{"formula": "SiO2 (C2/c, powder, 848 K): Molar volume of SiO2 as beta-quartz (P6222) at 575 C, against 20.641 cm3/mol as coesite (C2/c) at 25 C in the same table: beta-quartz is 14.9% larger, a figure that includes the difference in temperature", "source": "measured", "value [cm3/mol]": 23.718}